DFT (r2SCAN) predicts that Sc6NbIn5 (Cmmm) has a ρλ figure of merit along the worst transport axis of 29.4 ×10⁻¹⁶ Ω m². r2SCAN with HSE06 band edges gives a S vacancy in Al5As3S3 (Pmm2) (Wyckoff position 2h (0.5, 0.34, 0.27), at the chemical potential limit most favourable to the defect) a defect formation energy E^f for a mid-gap Fermi level of 1.92 eV. DFT (r2SCAN) gives HgS2O7 (P21/c) a vibrational contribution to the free energy at 50 K of 90 meV/atom, a vibrational contribution to the free energy at 100 K of 87 meV/atom, a vibrational contribution to the free energy at 200 K of 74 meV/atom, a vibrational contribution to the free energy at 298 K of 55 meV/atom, a vibrational contribution to the free energy at 600 K of -35 meV/atom and a vibrational contribution to the free energy at 1000 K of -206 meV/atom. r2SCAN+U gives Rb5Ce2F12 (C2/m) a mean net atomic charge of Rb from Bader analysis of 0.91 e, a mean net atomic charge of Ce from Bader analysis of 2.54 e and a mean net atomic charge of F from Bader analysis of -0.80 e. r2SCAN+U predicts that SrNi2Fe2O7 (I4/mmm) has a ΔHf of -1.6 eV atom⁻¹. r2SCAN+rVV10 predicts that C20H14F2 (P21/c) has an energy above the ground-state hull of 149 meV/atom, a cohesive energy of 5.39 eV atom⁻¹ and a volumetric mass density of 1.48 g/cm3. r2SCAN+rVV10 gives Cu3Al(100) (Pmmn) on top of ZnSb2O6(101) (P42/mnm) (remark: this method failed a lab check: work of separation) a work of separation per unit area of 2.05 J m-2. mBEEF gives Ag2AuTlTiS4 (P-42m) a ΔHf of -0.6 eV atom⁻¹. r2SCAN+U predicts that FrNiFeF6 (Imma) has a nickel 3d occupation number per atom of 8.1, a DOS-weighted average of E − E_VBM over occupied Ni 3d states of -1.76 eV, an iron 3d occupation number per atom of 5.5, a DOS-weighted average of E − E_VBM over occupied Fe 3d states of -6.28 eV, a fluorine 2p occupation number per atom of 5.7 and a DOS-weighted average of E − E_VBM over occupied F 2p states of -3.42 eV. Experiment gives B4C (R-3m) a shear modulus of 193 GPa (polycrystal, 295 K, ultrasonic pulse-echo overlap), a Young's modulus of 440 GPa (ceramic, density 2.51 g/cm3), a Poisson's ratio of 0.17 (298 K), a density of 2.5 g/cm³ (fibre) and a bulk modulus of 253.7 GPa (298 K). DFT (r2SCAN) predicts that rhombohedral B4C (R-3m) has a G of 189 GPa, an E of 446 GPa, a Poisson's coefficient ν of 0.18, a volumetric mass density of 2.49 g/cm3, a bulk modulus under hydrostatic loading of 234 GPa and a universal anisotropy index A^U of 0.19. DFT (r2SCAN) gives LuCm3V4O16 (C222) a dNN(V–O) of 1.71 angstrom, a dNN(Lu–O) of 2.27 angstrom and a Cm–O nearest-neighbor distance of 2.34 angstrom. r2SCAN with HSE06 band edges gives F substituting for O in sillimanite (Al2SiO5) (4c site (0.0, 0.25, 0.52), most favorable growth conditions for this defect) a defect formation energy E^f for a mid-gap Fermi level of 0.76 eV.